With r²SCAN, we obtain for AcCuO3 in Pm-3m, no. 221 an exothermicity of the O2 uptake reaction of 0.00 eV per molecule and a first-step gravimetric O2 capacity of 0.0 %.

With r²SCAN, we obtain for BaZnGaAl2 in I4mm, no. 107 a formation energy per atom of -0.4 eV/atom.

With r²SCAN, we obtain for ordered ZnGa0.5Al1.5 in P63/mmc, no. 194 an imaginary part of the interband dielectric function at 3 eV of 8.2 and an imaginary part of the interband dielectric function at 5 eV of 1.3.

Calculations on Ba5P4 in Cmce, no. 64 with HSE06+SOC yield an intrinsic S at 900 K of 408 uV/K.

Calculations on Na6BeO4 in P63mc, no. 186 with r2SCAN shifted to the HSE06 gap yield a long-wavelength index of refraction of 1.63, an ε∞ of 2.67, an index of refraction at 589 nm of 1.67, a double refraction at long wavelengths of 0.024, a double refraction for 589 nm light of 0.030 and an Abbe number Vd of 20.

Calculations on Na3GaCr2S6 in C2/m with r²SCAN yield a net spin moment of 0.0 Bohr magnetons per atom.

With r²SCAN, we obtain for SrLaAuSi3 in Fmmm, no. 69 a theoretical band gap with SOC of 0.00 eV.

Calculations on ScTiOsAu in P4/nmm, no. 129 with GGA-PBEsol yield a V/N of 17 Å3/atom.

Calculations on ScIn(PO4)2 in I-4m2, no. 119 with the study of doping limits (r2SCAN, against HSE06's band edges) yield an n-type doping limit below the CBM of 0.80 eV and a p-type Fermi-level pinning energy above the valence-band maximum of 1.04 eV.

Calculations on ScTiAu4Ga2 in P4/mmm, no. 123 with r²SCAN yield a real part of the dielectric function at 633 nm of -7.4 and an ε2 at 633 nm of 19.

Calculations on the (100) face of LaMnSi2 in Cmcm, no. 63 (outermost layer LaMnSi2, subsurface LaMnSi2) with r²SCAN yield a workfunction of 3.9 eV.

Calculations on C3H5ClN2O in P21/c with r2SCAN+rVV10 yield a rigidity modulus of 6.6 GPa, a modulus of elasticity of 17.5 GPa, a Poisson's ratio σ of 0.34, a ρ_calc of 1.65 g/cm³, a bulk modulus −V(∂P/∂V) of 17.1 GPa and a universal anisotropy of 3.2.

Calculations on SrCoGe2O6 in C2/c, no. 15 (300 K) with r2SCAN+U yield a lattice thermal conductivity κL of an individual 100 nm crystallite along the a axis of 3.4 W m-1 K-1, a grain-interior phonon thermal conductivity parallel to b at 100 nm grain size of 2.9 W m-1 K-1 and a phonon thermal conductivity in the c direction inside one 100 nm grain of 3.8 W m-1 K-1.

Measurements on LiAlO2 (P41212) find a volume of 10.52 Å³/atom (diffraction). Calculations on LiAlO2 in P41212, no. 92 with PBE+D3 yield a V/N of 10 Å3/atom.

With r2SCAN+SOC, we obtain for electrons in BiAsS3 in Pnma (remark: The undoped crystal's own electrons and holes change the coefficient by 10 μV/K or more up to 10¹⁸ per cm³ at 900 K, and the second set's often at heavier doping and lower temperature too. Those values hang on the gap, and on giving electrons and holes the same relaxation time. r2SCAN usually makes a gap too narrow. HSE06 gives these bands a gap of 1.29 eV) an absolute Seebeck coefficient S(T = 600 K) at doping level N = 1e+18 cm⁻³ of -552 uV/K, an absolute Seebeck coefficient S(T = 600 K) at doping level N = 1e+19 cm⁻³ of -355 uV/K, an absolute Seebeck coefficient S(T = 600 K) at doping level N = 1e+20 cm⁻³ of -168 uV/K and an absolute Seebeck coefficient S(T = 600 K) at doping level N = 1e+21 cm⁻³ of -46 uV/K.

Calculations on CaAlSi2 in P-3m1, no. 164 with r²SCAN yield a 11 component of the elastic stiffness tensor in Voigt notation of 142 GPa, a 12 component of the elastic stiffness tensor in Voigt notation of 52.0 GPa, a 13 component of the elastic stiffness tensor in Voigt notation of 32.8 GPa, a 33 component of the elastic stiffness tensor in Voigt notation of 81.0 GPa, a 44 component of the elastic stiffness tensor in Voigt notation of 41.3 GPa and a 14 component of the elastic stiffness tensor in Voigt notation of 13.3 GPa.

Calculations on the neutral point defect v_As in a sheet of AsP (supercell of 32 atoms, under phosphorus-rich conditions) with PET-MAD-S 1.6 (machine-learned potential) yield a formation enthalpy of 2.7 eV.

Calculations on CaRhSi in P4/nmm with r²SCAN yield a 11 component of the elastic stiffness tensor in Voigt notation of 178 GPa, a 12 component of the elastic stiffness tensor in Voigt notation of 66.4 GPa, a 13 component of the elastic stiffness tensor in Voigt notation of 46.6 GPa, a 33 component of the elastic stiffness tensor in Voigt notation of 80.2 GPa, a 44 component of the elastic stiffness tensor in Voigt notation of 46.5 GPa and a 66 component of the elastic stiffness tensor in Voigt notation of 99.7 GPa.

Calculations on Dy3CuSiS7 in P63, no. 173 (600 K) with r²SCAN yield a lattice thermal conductivity along the a axis of 1.1 W m-1 K-1, a lattice thermal conductivity along the b axis of 1.1 W m-1 K-1 and a lattice thermal conductivity along [001] of 1.3 W m-1 K-1.

With LDA, we obtain for SrPt4Ga2Al in R-3m, no. 166 a mean density of states in a window of roughly ±0.4 eV centred on EF of 0.375 states/eV per atom.

With a dielectric-dependent hybrid+SOC, we obtain for the β-Al0.25In0.25Ga1.5O3/β-Al0.75In0.5Ga0.75O3 heterojunction, pseudomorphic on β-Al0.75In0.5Ga0.75O3(010) an electron barrier from β-Al0.25In0.25Ga1.5O3 into β-Al0.75In0.5Ga0.75O3 of 0.0319 eV, a theoretical Eg(β-Al0.25In0.25Ga1.5O3) of 4.91 eV and a theoretical Eg(β-Al0.75In0.5Ga0.75O3) of 4.95 eV.

With r2SCAN+rVV10, we obtain for monolayer HfNBr stacked on monolayer CdPSe3 an interlayer adhesion energy of 13.0 meV/Å^2, an interface spacing of 3.55 Å and a potential step due to the interface dipole of -0.0400 eV.

Calculations on Cs4Cd2PbGe in Amm2, no. 38 with r²SCAN yield a distance to the convex hull of 1 meV per atom, an atomization energy per atom of 1.69 eV/atom, a ρ_calc of 4.79 g/cm³ and a formation energy per atom including spin-orbit coupling of -0.251 eV/atom.

With r²SCAN, we obtain for the (0001) face of LaAg3Al2 in P6/mmm, no. 191 (outermost layer half a layer of Ag, subsurface LaAl2) a tensile surface stress τ averaged over in-plane directions of -0.1 N/m.